Experimental results

[experimental] Zn8Ag5 (I-43m, 52 atoms per cell, diffraction): unit cell volume = 812.2 Å³, or 15.62 Å³ per atom
[experimental] Sb2Te3 (Bi2Te3-type rhombohedral, R-3m, hexagonal axes, 15 atoms per cell, 300 K, hexagonal setting, neutron powder diffraction): unit cell volume = 480.2 Å³, or 32.01 Å³ per atom
[experimental] NiSb2O4 (PbPb2O4 type, P42/mbc, Z = 4): unit cell volume = 414.7 Å³, or 14.81 Å³ per atom
[experimental] BaWO4 (scheelite, I41/a, Z = 4): unit cell volume = 400.2 Å³, or 16.68 Å³ per atom
[experimental] PTeCl9 (Ima2, Z = 8, diffraction): unit cell volume = 2521 Å³, or 28.65 Å³ per atom
[experimental] C4H4N3I (Cmce, Z = 8, 295 K, diffraction): unit cell volume = 1216 Å³, or 12.66 Å³ per atom
[experimental] NdPt3 (Pm-3m, Z = 1, diffraction): unit cell volume = 66.87 Å³, or 16.72 Å³ per atom
[experimental] ThMg2 (α, MgNi2 type, P63/mmc, 24 atoms per cell): unit cell volume = 630 Å³, or 26.25 Å³ per atom
[experimental] BaNa2 (P63/mmc, 12 atoms per cell, diffraction): unit cell volume = 568 Å³, or 47.33 Å³ per atom
[experimental] MoPb2O5 (C2/m, Z = 4, 293 K, diffraction): unit cell volume = 549.9 Å³, or 17.19 Å³ per atom
[experimental] Ni (fcc, Fm-3m, 4 atoms per cell): unit cell volume = 43.54 Å³, or 10.88 Å³ per atom
[experimental] NdIr4B4 (P42/n, Z = 2): unit cell volume = 230.5 Å³, or 12.81 Å³ per atom
[experimental] Cs4PbBr6 (R-3c, hexagonal axes, Z = 6, single crystal, single-crystal X-ray diffraction): unit cell volume = 2810 Å³, or 42.58 Å³ per atom
[experimental] H2CClF (P21, 10 atoms per cell, 30 K, diffraction): unit cell volume = 133.9 Å³, or 13.39 Å³ per atom
[experimental] H16WC6S4N2 (P-1, Z = 2, 293 K, diffraction): unit cell volume = 646.2 Å³, or 11.14 Å³ per atom
[experimental] Rb2PtF6 (trigonal, P-3m1, Z = 1): unit cell volume = 148.6 Å³, or 16.51 Å³ per atom
[experimental] SnPHO3 (Cc, Z = 4, 295 K, diffraction): unit cell volume = 350.9 Å³, or 14.62 Å³ per atom
[experimental] YbBiPd (MgAgAs type, F-43m, 12 atoms per cell): unit cell volume = 286.2 Å³, or 23.85 Å³ per atom
[experimental] LiNbO3 (rhombohedral perovskite, R3c, hexagonal axes, Z = 6): unit cell volume = 316.6 Å³, or 10.55 Å³ per atom
[experimental] Al (fcc, Fm-3m, 4 atoms per cell): unit cell volume = 66.38 Å³, or 16.60 Å³ per atom
[experimental] BaTiO3 (cubic perovskite, Pm-3m, Z = 1, above 125 C): unit cell volume = 64.43 Å³, or 12.89 Å³ per atom
[experimental] RbCl (Fm-3m, Z = 4): unit cell volume = 284.9 Å³, or 35.61 Å³ per atom
[experimental] PbS (cubic, Fm-3m, 8 atoms per cell, 299 K): unit cell volume = 209.2 Å³, or 26.15 Å³ per atom
[experimental] BAsO4 (I-4, 12 atoms per cell, diffraction): unit cell volume = 135.9 Å³, or 11.32 Å³ per atom
[experimental] IrSi3 (hexagonal IrSi3 type, P63mc, Z = 2, powder): unit cell volume = 108.8 Å³, or 13.60 Å³ per atom
[experimental] CeO2 (Fm-3m, 12 atoms per cell, powder, minor phase in V-Ti-Cr-Fe alloy, XRD Rietveld refinement): unit cell volume = 158.3 Å³, or 13.19 Å³ per atom
[experimental] YbPtSn (P-62m, 9 atoms per cell, single crystal, single-crystal X-ray diffraction): unit cell volume = 185.3 Å³, or 20.59 Å³ per atom
[experimental] TaS2 (hexagonal, two-layer, P63/mmc, Z = 2): unit cell volume = 114.8 Å³, or 19.13 Å³ per atom
[experimental] TiRh3 (Pm-3m, Z = 1, 73 to 80 at% Rh, annealed 1500 C): unit cell volume = 55.87 Å³, or 13.97 Å³ per atom
[experimental] Cu2HgSnSe4 (stannite, I-42m, Z = 2, 300 K): unit cell volume = 387.6 Å³, or 24.22 Å³ per atom
[experimental] Ba(GdTe2)2 (Pnma, 28 atoms per cell, single crystal, 153 K, single-crystal X-ray diffraction): unit cell volume = 997.9 Å³, or 35.64 Å³ per atom
[experimental] LaFCO3 (bastnaesite, P-62c, Z = 6): unit cell volume = 434.5 Å³, or 12.07 Å³ per atom